Task: estimate the r2SCAN+rVV10 result for niobium hafnium tantalum titanium oxide glass (Hf/(Nb+Hf+Ta+Ti) = 0.3, Ta/(Nb+Hf+Ta+Ti) = 0.14, Ti/(Nb+Hf+Ta+Ti) = 0.08) (remark: a learned potential made the glass; this method failed its lab check; its conductivities tend to be low).
Answer: Allen-Feldman thermal conductivity at 300 K 0.714 W/(m K) and thermal diffusivity at 300 K 0.323 mm²/s

Q: What does r2SCAN meta-GGA give for CsVP2S7 in C2 (at 300 K)?
A: The median speed (heat carriers along the worst direction) is 0.99 km/s and the median lifetime (heat carriers along the worst direction) is 3.3 ps.

Q: What does HSE12s give for rhombohedral Cu3AsSe3S in R3m, rhombohedral?
A: The volume is 21 Å³/atom.

Q: What does r2SCAN+rVV10 give for triclinic KNbH2Cl8 in P-1, triclinic?
A: The energy above hull is 8 meV/atom, the cohesive energy is 3.31 eV/atom and the density is 2.41 g/cm³.

Task: estimate the r2SCAN meta-GGA result for tetragonal La2Cu4Ge3As in P4mm, tetragonal.
Answer: states at the Fermi level per eV per atom of its element (La 5d) 0.17, states at the Fermi level per eV per atom of its element (La 4f) 0.055, states at the Fermi level per eV per atom of its element (Cu 3d) 0.055, states at the Fermi level per eV per atom of its element (Ge 4s) 0.011, states at the Fermi level per eV per atom of its element (Ge 4p) 0.17 and states at the Fermi level per eV per atom of its element (As 4s) 0.008

Q: What does r2SCAN meta-GGA give for tetragonal calcium tetrahydroborate (Ca(BH4)2) in P4_2/m, tetragonal?
A: The bulk modulus is 20 GPa.

Q: What does r2SCAN meta-GGA give for Sr2AlSi3 in Imm2?
A: The resistivity at 300 K (a) is 25 μΩ cm, the resistivity at 300 K (b) is 46 μΩ cm and the resistivity at 300 K (c) is 56 μΩ cm.

Task: estimate the MEAM (force field) result for Mn5Fe2Ni3 in P4/mmm (remark: without LO-TO splitting).
Answer: top optical phonon 302 cm-1

Task: estimate the vdW-DF-C09 result for tetragonal Na2ZnGeTe4 in I-4, tetragonal (remark: doubtful: it includes the strain energy of another functional's geometry).
Answer: energy of formation -0.4 eV/atom

Task: estimate the HSE06 + spin-orbit coupling result for the In0.6875Ga0.3125As0.5625P0.4375/InAlAs (In fraction 0.375) heterojunction, (001) orientation, at the in-plane lattice constant of InP.
Answer: electron barrier from the first layer into the second 0.599 eV, hole barrier from the first layer into the second 0.127 eV, theoretical first layer's gap 0.884 eV and theoretical second layer's gap 1.611 eV

Q: What does HSE06 hybrid DFT give for monoclinic SnSb2F8 in C2/m, monoclinic?
A: The theoretical least direct gap is 4.43 eV, the theoretical band gap with spin-orbit coupling is 4.38 eV and the theoretical least direct gap with spin-orbit coupling is 4.38 eV.

Q: What does Boltzmann equation in r2SCAN+U give for orthorhombic SrCu2O3 (strontium copper oxide) in Cmmm, orthorhombic (remark: without scattering by spins)?
A: The ratio of the best direction's lattice thermal conductivity to the worst's at 300 K by the Boltzmann equation in r2SCAN+U is 2.75, the lattice thermal conductivity in its worst direction at 300 K by the Boltzmann equation in r2SCAN+U is 4.62 W/(m K) and the mean lattice thermal conductivity in r2SCAN+U at 300 K is 8.64 W/(m K).

Q: What does r2SCAN meta-GGA give for cubic CmNi2 in Fd-3m, cubic (remark: not the ground state)?
A: The bulk modulus is 129 GPa.

Q: What does HSE06 hybrid DFT give for CuICl in P-1?
A: The theoretical band gap is 1.7 eV.

Q: What does r2SCAN meta-GGA give for Na2MgGaF7 in Imma?
A: The theoretical band gap is 6.9 eV.

Task: estimate the mBEEF result for the neutral Ca self-interstitial in tetragonal CaPdRhGe2 (calcium palladium rhodium germanide) in I-4m2, tetragonal (supercell of 25 atoms).
Answer: density of states within about 0.4 eV of the Fermi level 0.420 states/eV per atom

Q: What does r2SCAN+rVV10 give for AlSiBON glass (21.6 at.% Al, 15.9 at.% Si, 3.3 at.% B, 39 at.% O and 20.1 at.% N) (remark: a learned potential made the glass)?
A: The harmonic heat capacity (100 K) is 0.216 J/(g K), the harmonic heat capacity (150 K) is 0.381 J/(g K), the harmonic heat capacity (200 K) is 0.529 J/(g K), the harmonic heat capacity (250 K) is 0.653 J/(g K), the harmonic heat capacity (300 K) is 0.756 J/(g K) and the harmonic heat capacity (400 K) is 0.907 J/(g K).

Q: What does BEEF-vdW give for Mg3CdO4 in Cmmm?
A: The bulk modulus is 139 GPa.

Task: estimate the r2SCAN+U result for orthorhombic SrCa7Mn6Ti2O24 in Amm2, orthorhombic.
Answer: volume 11 Å³/atom

Q: What does r2SCAN+rVV10 give for triclinic CsAgBr6 (cesium silver bromide) in P-1, triclinic?
A: The energy above hull is 56 meV/atom, the cohesive energy is 2.24 eV/atom and the density is 4.62 g/cm³.

Q: What does optB88-vdW give for SnO in Pmn21 (remark: doubtful: it relaxed to a cell whose proportions differ from the given one's by over 8%)?
A: The volume is 19 Å³/atom.
In experiments on SnO (P4/nmm), the volume is 17.46 Å³/atom (diffraction).

Q: What does r2SCAN+U give for orthorhombic NaCrU2O8 (sodium chromium uranium oxide) in Cmmm, orthorhombic?
A: The net moment is 0.2 μB/atom.

Q: What does PBEsol+DMFT give for tetragonal Ti2Au3Ag intermetallic in P4mm, tetragonal?
A: The largest lasting moment of a d shell in the paramagnet is 0.443 μB, the largest instantaneous moment of a d shell is 1.704 μB and the mass enhancement of the quasiparticles is 1.484.

Q: What does r2SCAN meta-GGA give for BaAuGe3 in I4mm?
A: The permittivity at 633 nm (ε1) is -1.3 and the permittivity at 633 nm (ε2) is 23.

Q: What does DFT (PBEsol) give for ReRh2 in Cmcm (+2% biaxial strain in the (010) plane)?
A: The lowest optical phonon at the zone centre (negative if imaginary) is 104.2 cm⁻¹.

Q: What does r2SCAN meta-GGA give for hexagonal YNi2Ga3 intermetallic in P6/mmm, hexagonal?
A: The energy of formation is -0.6 eV/atom.

Task: estimate the r2SCAN meta-GGA result for monoclinic Ba2Ru3O8 (barium ruthenium oxide) in C2/m, monoclinic.
Answer: mean field temperature 413 K, magnon bandwidth 136 meV and slowest magnon speed 3.5 km/s

Q: What does r2SCAN meta-GGA give for monoclinic Cs3AlO3 (cesium aluminum oxide) in P2_1/c, monoclinic?
A: The volume is 24 Å³/atom.

Task: estimate the r2SCAN meta-GGA result for monoclinic LiSr3MoO6 (lithium strontium molybdenum oxide) in C2/c, monoclinic.
Answer: volume 14 Å³/atom

Task: estimate the OFR2 result for F substituting for O in Y2Sc6O in Fm-3m (1 in 4) (remark: doubtful: it includes the strain energy of another functional's geometry).
Answer: substitution energy 1.1 eV

Task: estimate the r2SCAN meta-GGA result for PN2H in P212121.
Answer: highest phonon frequency 3445 cm-1, highest longitudinal phonon frequency at gamma 3445 cm-1, mean phonon frequency 899 cm-1, Debye temperature of the mean phonon frequency 1724 K, widest phonon gap 2013 cm-1 and zero point energy 167.1 meV/atom

Task: estimate the r2SCAN+rVV10 shifted to the HSE06 gap result for monoclinic KSnBr2F in P2_1/m, monoclinic.
Answer: refractive index at 589 nm (at 38° from c) 1.91, refractive index at 589 nm (at 19° from a) 2.17 and refractive index at 589 nm (along b) 2.29